1. Zn4P6ON12 (space group I-43m, #217): r²SCAN calculated energy band gap 3.52 eV
2. SnInZn2Na (space group P4/nmm, #129): r²SCAN calculated energy band gap 0.00 eV
3. TaFeMnO6 (space group P-421m, #113): r²SCAN calculated density 6.89 g/cm^3, E_coh 5.97 eV/atom
4. CaGa2O4 (space group Fd-3m): r²SCAN enthalpy of formation -2.37 eV/atom
5. Cu2Ra (space group P6/mmm, #191): r²SCAN calculated density 7.51 g/cm^3, formation energy with respect to competing phases 96 meV atom⁻¹, E_coh 2.99 eV/atom, electronic density of states at the Fermi level N(EF) 0.43 per eV per atom
6. ZnHgRb2P2 (space group Imm2, #44): r2SCAN+rVV10 net magnetic moment μ 0.00 Bohr magnetons per atom
7. CdMgAsCl(11-20) surface (space group P3m1, #156), 8.8 Å film: HSE (remark: doubtful: the cells may differ in a second way, such as a distortion that only some of them made, so their differences needn't come from the stated change) calculated energy band gap 1.20 eV
8. δ-TiN, +0.8% uniaxial strain along [111]: GGA-PBEsol cell length a 4.209 Å, calculated density 5.510 g/cm^3, nearest-neighbor distance averaged over all atoms 2.105 Å, shortest N–neighbor distance in the first coordination shell 2.105 Å, longest center-to-vertex distance in the N coordination polyhedron 2.105 Å, average transverse strain -0.210 %; vs lab value: unstrained TiN (Fm-3m): a = 4.24 Å; unstrained TiN (cubic, Fm-3m): density = 5.4 g/cm³ (293 K)
9. YAlN2 (space group P3m1), at 3 GPa: HSE06@PBE calculated minimum direct energy gap 3.729 eV
10. SrLaTiMoO6 (space group Pc): HSE largest atomic magnetic moment 1.54 μ_B, magnetization 0.00 T, magnetic energy difference ΔE = E_other − EFM (lowest-energy other order) -49 meV per magnetic atom
11. Sn2RuKO6 (space group P4/mmm, #123): SCAN hole eff. mass (directional harmonic avg.) 0.948 m₀, largest local spin magnetic moment μ_spin 3.789 μ_B
12. LiLu (space group Pm-3m, #221): r²SCAN dimensionless electron–phonon coupling λel-ph 0.297, electronic MFP λe (T = 300 K) 6.759 nm
13. Fe2Ni3Te2O12 (space group R3, #146), pair: Fe Ni: PET-OMATPES, in a cluster expansion on structures that the potential relaxed and DFT didn't cluster-expansion ordering energy based on a machine-learned interatomic potential 18 meV atom⁻¹
14. MgGeN2 (space group R-3m, #166): PBE0@PBE calculated energy band gap 4.34 eV; vs lab value: MgGeN2 (Pna21): band gap = 4.28 eV (film, optical transmittance)
15. monoclinic TaBiBa2O6: r²SCAN electron Fröhlich coupling constant α 1.99, large electron polaron binding energy 138.6 meV, average energy of the polar LO modes 68 meV, electronic dielectric constant used for the polaron calculation 5.14, static dielectric constant used in the polaron calculation 107.5
16. GaNH6 (space group P-3, #147): HSE06+D3 net magnetic moment μ 0.00 Bohr magnetons per atom
17. EuSb2TeO8 (space group C2, #5): r²SCAN mean atomic volume 12.9 Å³ per atom
18. CsSrOs4P4 (space group P4/mmm): PET-OMAD isochore slope dP/dT at 300 K computed with a machine-learned force field 2.48 MPa/K
19. NbCu3TeSe3 (space group R3m, #160): r2SCAN with spin-orbit coupling spin splitting at the top of the valence band with the r2SCAN meta-GGA 1 meV, valence-band-edge Rashba constant calculated with r²SCAN 0.09 eV Å, r2SCAN spin splitting at the conduction band minimum 1 meV, r2SCAN Rashba coefficient αR at the CBM 0.08 eV Å
20. NbCuBaSe4 (space group C2, #5): r2SCAN+rVV10 calculated density 5.17 g/cm^3, formation energy with respect to competing phases 7 meV atom⁻¹, E_coh 4.62 eV/atom
21. MnLiGe2O6 (space group Cmce, #64): r2SCAN+U+rVV10 net magnetic moment μ 0.00 Bohr magnetons per atom
22. rock-salt LaAs: GGA-PBEsol cell length a 6.110 Å, calculated density 6.227 g/cm^3, nearest-neighbor distance averaged over all atoms 3.055 Å, mean nearest-neighbour (NN) distance of lanthanum for a coordination number of 6 3.055 Å; vs lab value: a = 6.14 Å (rock salt)
23. Al6Cu2Ru (space group P-3m1, #164), neutral Al_Cu, 36-atom cell: SCAN N(E) within ~0.4 eV of EF 0.332 states/eV per atom
24. Be4NiFeMn2 (space group P4/mmm, #123): r²SCAN calculated density 5.64 g/cm^3, E_coh 4.09 eV/atom, electronic density of states at the Fermi level N(EF) 0.272 per eV per atom
25. ZrSSe, two-dimensional structure, two layers, turned 180°, Se over S: PET-MAD-S 1.6+D3(BJ) (machine-learned potential) bilayer binding energy 0.236 J/m2
26. NaCrVF6 (space group P-31c): GGA-PBE enthalpy of formation -2.63 eV/atom
27. Ga8Se7S (space group P3m1, #156), -1% biaxial strain in the (0001) plane: PBE+D3(BJ) cell length a 3.714 Å, cell length c 31.75 Å, calculated density 5.002 g/cm^3, nearest-neighbor distance averaged over all atoms 2.442 Å, shortest Ga–neighbor distance in the first coordination shell 2.379 Å, longest center-to-vertex distance in the Ga coordination polyhedron 2.461 Å
28. Zn2Rh4KP2 (space group P4/mmm, #123), compare: mixture: LDA V0 (LDA) 15.87 Å³ per atom, LDA-calculated formation enthalpy ΔHf at 0 K -0.579 eV/atom
29. AgAuSn2 (space group P-3m1): MACE-MPA-0 (machine-learned potential) min. optical phonon freq. at Γ (imag. as negative) 54.67 cm^-1
30. Nb2AsP(0 1 0) surface (space group Pc, #7), 4.8 Å film: GGA-PBE electron work function 4.79 eV
31. TiPdCa2O6 (space group R3, #146): r²SCAN mean atomic volume 12.3 Å³ per atom
32. SnAuCaLi (space group F-43m, #216): GGA-PBEsol intrinsic resistivity at 300 K 48.6 μΩ cm